DFT results

## BaZn (Pm-3m)
DFT-r2SCAN results
net spin moment: 0.00 Bohr magnetons per atom

## RuCs<sub>2</sub>H<sub>5</sub> (C2/m)
DFT-HSE06 results
calculated minimum direct band gap: 2.62 eV

## KCdSn (P63/mmc)
r²SCAN+rVV10, from the optical spectrum results
intraband plasma frequency: 3.61 eV

## TlLiO<sub>2</sub> (I4<sub>1</sub>/amd)
DFT-HSE06 results
calculated energy gap: 1.31 eV

## cubic diamond (C), ε<sub>biax</sub> = +1.6% in the (001) plane
DFT-PBE results
cell volume per atom: 5.9 Å³ per atom
expt.: unstrained C (Fd-3m): volume 5.67 Å³/atom (283 K, diffraction)

## HfZr2C3 (P-3m1)
DFT-PBEsol results
cell volume per atom: 12.6 Å³ per atom

## ZrHf<sub>2</sub>CN<sub>2</sub> (P3m1)
DFT-PBEsol results
ρλ perpendicular to the c-axis: 8.665 10⁻¹⁶ Ω m²
(ρλ)_c: 10.43 10⁻¹⁶ Ω m²
ν (Hill average): 0.219
longitudinal sound speed in the polycrystalline material: 6.653 km/s
polycrystalline transverse sound velocity: 3.989 km/s
Debye characteristic temperature from elastic data: 576.1 K

## wurtzite MgO (P63mc)
revPBE results
cell volume per atom: 12.5 Å³ per atom
expt.: MgO (Fm-3m): volume 9.34 Å³/atom (296 K, diffraction)

## Pt<sub>2</sub>ReLa<sub>7</sub> (Cmc2<sub>1</sub>)
DFT-PBEsol results
formation energy: -0.43 eV per atom

## UO<sub>3</sub> (P6<sub>3</sub>/mmc)
r²SCAN+rVV10 results
cell volume per atom: 15.4 Å³ per atom
expt.: UO3 (Pm-3m): volume 17.82 Å³/atom (diffraction)

## C15 Be<sub>2</sub>Ti
DFT-r2SCAN results
formation energy: -0.25 eV per atom

## NbBS(0001) surface (R-3m)
DFT-r2SCAN results
work function φ: 5.81 eV

## ThFe4P12 (Im-3)
DFT-PBE results
net spin moment: 0.00 Bohr magnetons per atom

## ZrSiC<sub>2</sub> (P3m1)
DFT-PBEsol results
lowest zone-center optical phonon frequency (negative if imaginary): 165.8 cm⁻¹

## Ni<sub>5</sub>Na<sub>3</sub>O<sub>10</sub>Br<sub>2</sub> (P1)
r²SCAN+rVV10 results
calculated energy gap: 0.54 eV

## FeCu<sub>3</sub>Ba<sub>4</sub>O<sub>8</sub> (P4<sub>2</sub>/mmc)
r²SCAN+U results
mass per unit volume: 6.22 g/cm^3
signed distance to the hull of all other phases (positive above): 13 meV per atom

## Cu<sub>2</sub>Ru (I4/mmm)
DFT-PBEsol results
D(E) averaged from about 0.2 eV below to about 0.2 eV above E<sub>F</sub>: 0.800 states/eV per atom
mean Fermi speed: 4.225 10⁵ m/s
Drude ħω_p (rms average over x, y and z): 6.535 eV
bare in-plane plasma frequency ω<sub>p</sub>,ab: 7.506 eV
intraband plasma frequency ω<sub>p</sub> (E ∥ c): 3.932 eV
(ρλ)_avg over directions: 6.286 10⁻¹⁶ Ω m²

## Mn<sub>5</sub>C<sub>2</sub> (C2/c), NM calculation
DFT-r2SCAN results
cell volume per atom: 8.8 Å³ per atom
expt.: Mn5C2 (C2/c): volume 9.66 Å³/atom (298 K, diffraction)

## GaBPSb (P3m1)
DFT-PBEsol results
m<sub>e</sub>*: 0.37 m₀

## GeSe<sub>2</sub> (Fdd2)
r²SCAN+rVV10 results
net spin moment: 0.00 Bohr magnetons per atom

## β-cristobalite SiO<sub>2</sub> (I-42d), -1% strain applied along the [001] axis
DFT-PBEsol results
m<sub>e</sub>*: 0.55 m₀
expt.: SiO2 (amorphous): electron mass 0.5 m_e (film, tunnelling effective mass, thermally grown thin oxide, Fowler-Nordheim tunnelling)

## MgNi2Si2 (I4/mmm)
DFT-r2SCAN results
rigidity modulus: 30.5 GPa
elastic modulus (E): 85 GPa

## AlPO4 (Cc)
r²SCAN0 results
cell volume per atom: 13.4 Å³ per atom
expt.: AlPO4 (P3121): volume 12.86 Å³/atom (diffraction)

## Bi<sub>2</sub>Mg<sub>2</sub>Ba (P-3m1)
GLLB-SC results
harmonic mean of the directional hole effective masses: 0.174 m₀

## ScGaN<sub>2</sub> (P3m1)
DFT-r2SCAN results
cell volume per atom: 13.0 Å³ per atom

## CrB-type NbB, -1% strain applied along the [010] axis
SevenNet-0 (machine-learned potential) results
strain energy: 0.919 meV per atom
stress along the uniaxial loading direction (positive for tension): -2.523 GPa

## PbCsF<sub>3</sub> (R3c)
r²SCAN+rVV10 results
mass per unit volume: 6.15 g/cm^3
signed distance to the hull of all other phases (positive above): 8 meV per atom
atomisation energy per atom: 4.05 eV per atom
expt.: PbCsF3 (Pm-3m): density 6 g/cm³

## Al<sub>2</sub>AsSb (P-4m2), +2.4% strain applied along the [001] axis
SCAN results
calculated minimum direct band gap: 0.982 eV

## Au2Ga2Sb (I4/mmm)
DFT-r2SCAN results
solar-weighted absorptance of a planar surface: 24 %
plasmonic quality factor −ε<sub>1</sub>/ε<sub>2</sub> at 633 nm: 0.88
R at 633 nm: 72 %
luminous transmittance in daylight (10 nm film): 18 %
variation of reflectance R with polarisation at 633 nm: 21 points
median-to-maximum ratio of the plasma frequencies along the three principal axes: 1

## ZnO (F-43m)
DFT-PBEsol results
remark: without LO-TO splitting
highest-frequency Γ mode without LO–TO splitting: 386 cm⁻¹
expt.: ZnO (P63mc): highest zone-centre phonon 551.7 cm⁻¹ (single crystal, 10 K, inelastic neutron scattering)

## (CH5N)(S6)2 (P1)
rev-vdW-DF2 results
cell volume per atom: 18.1 Å³ per atom

## Cr2V3Se6 (P312)
DFT-HSE06 results
calculated minimum direct band gap: 0.90 eV